For silver, the ionization potential is 7.58 eV. Cadmium has an ionization potential of 8.99 eV.